First-principles data

Compound & Symmetry & System & Theory & Result & measured \\
\hline
3R-TaS2 & R3m & sheet, 3 layers & optB88-vdW & cleavage energy E_cl 0.46 J m-2 & - \\
MoSTe & Cm, monoclinic & ultrathin sheet, 3-layer slab & PBE+D3(BJ) & cleavage energy E_cl 0.54 J m-2 & - \\
Au2LuSi2 & I4/mmm, tetragonal & - & PBEsol, fully quasi-harmonic & fully quasi-harmonic average linear thermal expansivity at 300 K using the PBEsol functional 16.7 ×10⁻⁶ K⁻¹ & - \\
fluorite-type Sn2Pt & - & uniaxial strain ε = +1.5% along [111] & GGA-PBEsol & cell length a 6.465 Å; density ρ 10.64 g/cm³; avg. NN distance r_NN 2.791 Å; minimum first-shell distance around Pt 2.791 Å; distance from Pt to its farthest first-shell neighbor 2.825 Å; mean lateral strain ε_lat -0.594 % & unstrained Sn2Pt (fluorite type (C1), Fm-3m): a = 6.43 Å (298 K) \\
MgCaGe & F-43m, cubic & - & PET-OMAD-S (machine-learned potential) & Voigt–Reuss–Hill shear modulus 26.64 GPa; Hill Young's modulus E_H 66.93 GPa; frequency of the highest optical mode at Γ in the computed cell 264.1 1/cm; alloy formation enthalpy from the Fm-3m parent compounds Mg2Ge and Ca2Ge -66.37 meV per atom; Voigt-Reuss-Hill Poisson ratio ν_VRH 0.256; v_L (polycrystal) 5.202 km s⁻¹ & - \\
Li3PSeS3 & Cm, monoclinic & - & r²SCAN & atomic volume 20.4 A^3/atom & - \\
NiSi3P4 & I-42m, tetragonal & under biaxial strain of -3% in the (001) plane & GGA-PBEsol & lowest zone-center optical phonon frequency (negative if imaginary) 125.5 1/cm; average κ_L at 300 K 32.20 W/(m·K); κ_ph(300 K) perpendicular to the c axis 31.98 W/(m·K); κ_L along the c axis at 300 K 32.63 W/(m·K); average κ_L at 300 K (isotopically pure) 33.14 W/(m·K) & unstrained NiSi3P4 (I-42m): thermal conductivity 10 W/(m K) (polycrystal, 300 K, PPMS thermal transport option) \\
Cd2Pd2Sr & P4/nmm, tetragonal & - & r²SCAN & formation energy -0.50 eV atom⁻¹ & - \\